Q: What does HSE06 hybrid DFT give for RaCoF6 (P-1)?
A: The calculated Eg^dir is 3.78 eV and the calculated electronic band gap Eg with SOC included is 3.77 eV.

Q: What does HSE06 hybrid DFT give for Ho3CuGeS7 (P63) (remark: 4f levels left out)?
A: The calculated Eg^dir is 2.77 eV and the calculated electronic band gap Eg with SOC included is 2.76 eV.

Task: estimate the HSE06 hybrid DFT result for Li2IBr (P3m1).
Answer: calculated Eg^dir 5.17 eV, calculated electronic band gap Eg with SOC included 4.80 eV and calculated direct gap Eg,dir with spin-orbit coupling included 4.80 eV

Q: What does HSE06 hybrid DFT give for stibiotantalite (TaSbO4)?
A: The calculated Eg^dir is 4.19 eV and the calculated electronic band gap Eg with SOC included is 4.14 eV.
As measured, it has a band gap of 3.7 eV (powder, diffuse reflectance).

Q: What does HSE06 hybrid DFT give for AgAs2Br (P3m1)?
A: The calculated Eg^dir is 1.51 eV and the calculated electronic band gap Eg with SOC included is 1.02 eV.

Q: What does HSE06 hybrid DFT give for Cs3KAu2O (Immm)?
A: The calculated Eg^dir is 1.44 eV, the calculated electronic band gap Eg with SOC included is 1.20 eV and the calculated direct gap Eg,dir with spin-orbit coupling included is 1.38 eV.

Task: estimate the HSE06 hybrid DFT result for V2MoO8 (C2/m).
Answer: calculated Eg^dir 1.81 eV

Q: What does r²SCAN+rVV10 give for KGdHgTe3 (Cmcm)?
A: The calculated Eg^dir is 1.27 eV and the calculated electronic band gap Eg with SOC included is 1.07 eV.

Q: What does HSE06 hybrid DFT give for Sr2Sc2O5 (C2/m)?
A: The calculated Eg^dir is 5.42 eV.

Task: estimate the HSE06 hybrid DFT result for RbSn2MoF8 (P-1).
Answer: calculated Eg^dir 3.75 eV

Task: estimate the r²SCAN+rVV10 result for C18H16FNO2 (P21).
Answer: calculated Eg^dir 3.19 eV

Task: estimate the HSE06 hybrid DFT result for NiAsO4·H2O (C2/c).
Answer: calculated Eg^dir 2.69 eV